{"formula": "anatase-type ZrO₂", "xc": "DFT-HSE06", "calculated least direct gap [eV]": 5.78, "lab value": "ZrO2 (monoclinic, P21/c): smallest direct gap = 5.3 eV (electron energy loss spectroscopy)"}
{"formula": "wurtzite CdSe", "sg": "P6₃mc, #186", "xc": "DFT-PBEsol", "remark": "without LO-TO splitting", "highest zone-center phonon [cm⁻¹]": 185}
{"formula": "Heusler HfPd2Al", "sg": "Fm-3m", "xc": "DFT-PBEsol", "lattice constant a [Å]": 6.347, "density [g/cm³]": 10.87, "mean distance to the nearest neighbour [Å]": 2.748, "lab value": "a = 6.373 Å (polycrystal, powder X-ray diffraction)"}
{"formula": "Ca3H4Br2", "sg": "I4/mmm", "xc": "r2SCAN+rVV10", "formation energy [eV per atom]": -1.3}
{"formula": "Ta₃Nb₄TiC₄", "sg": "P3m1, #156", "xc": "DFT-PBE", "remark": "doubtful: it includes the strain energy of another functional's geometry", "formation energy [eV per atom]": -0.6}
{"formula": "LaRu₂B₆", "sg": "Immm, #71", "xc": "DFT-r2SCAN", "formation energy [eV per atom]": -0.5}
{"formula": "NiFeReO₆", "sg": "P4₂nm, #102", "xc": "r2SCAN+U", "largest atomic moment [μB]": 3.96, "magnetisation [T]": 0.37, "lead of parallel spins over the best other order [meV per magnetic atom]": -38}
{"formula": "Rb₂AgPdCl₅", "sg": "Cmmm, #65", "xc": "DFT-HSE06", "calculated least direct gap [eV]": 2.53, "density [g/cm³]": 3.38, "energy above competing phases [meV/atom]": 80}
{"formula": "NaBi₃O₄Cl₂", "sg": "Amm2, #38", "xc": "DFT-HSE06", "calculated band gap [eV]": 3.5, "lab value": "NaBi3O4Cl2 (alloy, I4/mmm): band gap = 3.04 eV (UV-vis diffuse reflectance)"}
{"formula": "Li3LuP2", "sg": "P-3m1", "xc": "DFT-r2SCAN", "bulk modulus [GPa]": 67}
{"formula": "InAs incorporating 47% GaAs and 10^18.5 zinc atoms per cm³, grown at 850 °C with anion share 0.6 under a hydrogen pressure of 10^−1 bar and subsequently heat-treated at 400 °C", "xc": "HSE (33% exact exchange) with PBEsol spin-orbit shift", "acceptor level [eV]": 0.0198}
{"formula": "Li₅CrCl₈", "sg": "Cmmm, #65", "xc": "r2SCAN+U", "volume [Å³ per atom]": 19}
{"formula": "CsUNbO₆", "sg": "P2₁/c, #14", "xc": "DFT-r2SCAN", "bulk modulus [GPa]": 34}
{"formula": "CaAl₂Sb₂", "sg": "R3̄m, #166", "xc": "r2SCAN+rVV10", "magnetic moment [μB per atom]": 0.0}
{"formula": "YOI", "sg": "P4/nmm, #129", "case": "2D sheet, 2 layers", "xc": "PBE+D3(BJ)", "cleavage energy [J/m²]": 0.3}
{"formula": "KNaAgPS₄", "sg": "I4̄, #82", "xc": "DFT-r2SCAN", "magnetic moment [μB per atom]": 0.0}
{"formula": "Pd2SBr2", "sg": "I41/amd", "xc": "DFT-HSE06", "calculated least direct gap [eV]": 2.31}
{"formula": "Rb₂SnI₄", "sg": "Cmce, #64", "xc": "r2SCAN+rVV10", "formation energy [eV per atom]": -1.2}
{"formula": "LuPO₄", "sg": "P6₄22, #181", "xc": "HSE06@PBE", "calculated smallest direct gap [eV]": 7.193, "lab value": "LuPO4 (I41/amd): band gap = 8.3 eV"}
{"formula": "CsCu6P2", "sg": "P4/mmm", "xc": "DFT-PBE", "density [g/cm³]": 5.76, "energy above competing phases [meV/atom]": 10, "cohesive energy [eV/atom]": 3.35, "states at Fermi level [per eV per atom]": 0.36}
{"formula": "CuPt-ordered InGaP₂", "sg": "R3m, #160", "xc": "DFT-PBEsol", "remark": "without LO-TO splitting", "highest zone-center phonon [cm⁻¹]": 351, "lab value": "InGaP2 (alloy, F-43m): highest zone-centre phonon = 372 cm⁻¹ (infrared transmission)"}
{"formula": "MgGeN₂", "sg": "R3̄m, #166", "xc": "DFT-PBEsol", "calculated smallest direct gap [eV]": 2.820, "lab value": "MgGeN2 (Pna21): band gap = 4.28 eV (film, optical transmittance)"}
{"formula": "hexagonal La₂O₂S", "sg": "P3̄m1, #164", "case": "at 16 GPa", "xc": "DFT-PBEsol", "change in volume [%]": -10.86}
{"formula": "antifluorite Mg₂Si", "case": "-1.5% uniaxial strain along [110]", "xc": "DFT-PBE", "energy relative to the unstrained cell [meV/atom]": 1.697, "uniaxial stress, positive in tension [GPa]": -1.653}
{"formula": "TmOs₃B₂", "sg": "P6/mmm, #191", "xc": "DFT-r2SCAN", "formation energy [eV per atom]": -0.4}
{"formula": "Ta₃Ag", "sg": "Pm3̄m, #221", "xc": "PW91", "density of states within about 0.2 eV of the Fermi level [states/eV per atom]": 1.166, "mean Fermi velocity [10⁵ m/s]": 3.803}
{"formula": "HfPt₂Sn", "sg": "Fm3̄m, #225", "xc": "DFT (LDA)", "lowest optical phonon at the zone centre (negative if imaginary) [cm⁻¹]": 41.26}
{"formula": "MnB₂", "sg": "P6/mmm, #191", "case": "neutral interstitial N, 24-atom cell, B-rich", "xc": "PET-OMat-S (machine-learned potential)", "formation energy [eV]": 4.4}
{"formula": "Pt2CuAu", "sg": "R-3m", "xc": "DFT-PBEsol", "phonon-limited resistivity at 300 K along the best direction [μΩ cm]": 3.64, "ratio of the highest to the lowest resistivity by direction": 1.13, "phonon-limited resistivity at 77 K by Ziman's formula [μΩ cm]": 0.68, "rise of the phonon-limited resistivity with temperature at 300 K [% per K]": 0.352, "Drude lifetime of the electrons at 300 K [fs]": 27.8, "plasma energy in PBEsol [eV]": 6.82}
{"formula": "rock-salt CaS", "sg": "Fm3̄m, #225", "case": "at 4 GPa", "xc": "DFT (LDA)", "mean electronic relative permittivity": 5.584, "long-wavelength refractive index (mean over directions)": 2.363, "birefringence (extraordinary less ordinary index)": 0.000}
{"formula": "K₄HgC₁₆", "sg": "P3̄m1, #164", "xc": "DFT-PBEsol", "volume [Å³ per atom]": 19}
{"formula": "CuAu-ordered CuAlS₂", "xc": "DFT-r2SCAN", "shear modulus [GPa]": 38, "Young's modulus [GPa]": 99}